Laboratory data

In the laboratory, RbPb2Br5 (I4/mcm, 32 atoms per cell, diffraction) shows a cell volume V of 1026 Å³. In the laboratory, Au (fcc, Fm-3m, 4 atoms per cell) shows a cell volume V of 68.42 Å³. In the laboratory, Nb3CoAl2C (eta (filled Ti2Ni type), Fd-3m, Z = 16) shows a cell volume V of 1569 Å³. According to lab measurements, MgTm (CsCl type, Pm-3m, 2 atoms per cell, 298 K) has a cell volume V of 52.48 Å³. In the laboratory, KSn3Au3 (Pmmn, Z = 2, 293 K, diffraction) shows a cell volume V of 331 Å³. According to lab measurements, ZnMnO3 (R-3, hexagonal axes, Z = 6, 295 K) has a cell volume V of 293.8 Å³. In the laboratory, K3TmV2O8 (P-3m1, Z = 1, 293 K, diffraction) shows a cell volume V of 228.1 Å³. According to lab measurements, NbN (Fm-3m, 8 atoms per cell, diffraction) has a cell volume V of 85.77 Å³. According to lab measurements, ScCo5P3 (Pnma, 36 atoms per cell, X-ray diffraction) has a cell volume V of 427.5 Å³. In the laboratory, SrHCl (P4/nmm, 6 atoms per cell, diffraction) shows a cell volume V of 117 Å³. In the laboratory, BaSO4 (Pnma, 24 atoms per cell, diffraction) shows a cell volume V of 346.8 Å³. In the laboratory, Cs2CdCl4 (I4/mmm, Z = 2, diffraction) shows a cell volume V of 467 Å³. In the laboratory, Lu (α, hcp, P63/mmc, 2 atoms per cell) shows a cell volume V of 58.99 Å³. According to lab measurements, ScH2 (Fm-3m, Z = 4, diffraction) has a cell volume V of 109.4 Å³. In the laboratory, EuGeAu (Imm2, Z = 4, diffraction) shows a cell volume V of 267.3 Å³. According to lab measurements, ZnH12S2O12 (P-1, Z = 1, diffraction) has a cell volume V of 288.7 Å³. In the laboratory, Pd5AlI2 (I4/mmm, 16 atoms per cell, single crystal, X-ray diffraction) shows a cell volume V of 321.1 Å³. According to lab measurements, WBe22 (ReBe22 type, Fd-3m, 184 atoms per cell) has a cell volume V of 1573 Å³. In the laboratory, CdMg(CO3)2 (R-3, hexagonal axes, 30 atoms per cell, 295 K, powder XRD) shows a cell volume V of 310.3 Å³. In the laboratory, LuAl3 (Pm-3m, Z = 1) shows a cell volume V of 73.56 Å³. According to lab measurements, Ge2N2O (Cmc21, 20 atoms per cell, time-of-flight neutron diffraction) has a cell volume V of 273.6 Å³. In the laboratory, NaFe2Si6O15 (Cmce, Z = 8, diffraction) shows a cell volume V of 2500 Å³. According to lab measurements, C4H7O8V (P-1, 40 atoms per cell, diffraction) has a cell volume V of 397.5 Å³. In the laboratory, Nd2NiO4 (Cmce, 28 atoms per cell, diffraction) shows a cell volume V of 364.1 Å³.